r2SCAN meta-GGA gives BaBiO3 (Pm-3m) (remark: has imaginary modes; without LO-TO splitting) a maximum zone-center phonon frequency (no LO-TO splitting) of 439 1/cm. Experiment gives BaBiO3 (monoclinic distorted perovskite, C2/m) a highest zone-centre phonon of 570 cm⁻¹ (Raman scattering).
r2SCAN meta-GGA gives tetragonal Ag5(PO4)Se (No. 129) an ω_max of 1029 1/cm, a maximum ωLO(Γ) of 1029 1/cm, an average phonon frequency of 280 1/cm, a Debye temperature ΘD based on the mean phonon frequency ⟨ω⟩ of 538 K, a widest phononic band gap of 341 1/cm and a zero-point vibrational energy (ZPVE) of 52.1 meV atom⁻¹.
DFT (PBEsol) predicts that A15 V3Si (Pm-3n) has a polycrystalline shear modulus G of 50.1 GPa, a tensile modulus (isotropic) of 139 GPa, a Poisson's ratio (polycrystalline average) of 0.390, a second-order elastic constant C11 of 248 GPa, a second-order elastic constant C12 of 193 GPa and a second-order elastic constant C13 of 193 GPa. Experiment gives it a Young's modulus of 213 GPa (ultrasonic), a Poisson's ratio of 0.298, a C11 of 233.6 GPa (A15, single crystal, 77 K) and a C12 of 151 GPa (A15, single crystal, 77 K).
HSE06 hybrid DFT gives rhombohedral YScN2 (No. 166) a calculated bandgap of 0.95 eV.
r2SCAN+rVV10 gives Ba4SbP (C2/c) a formation energy from the elements of -1.05 eV atom⁻¹.
r2SCAN meta-GGA gives the triclinic La16TbIr15O48 (001) surface (No. 2) (remark: may be polar) a surface energy per unit area of 1.56 J m⁻².
PET-OMat-S (machine-learned potential) predicts that monoclinic RhCu2Al4 (No. 12) has a B0 of 114 GPa.
HSE06 hybrid DFT predicts that CaAl2Si2O8 (P-3) has a lowest optical phonon frequency at Γ (imaginary shown as negative) of 117.0 1/cm.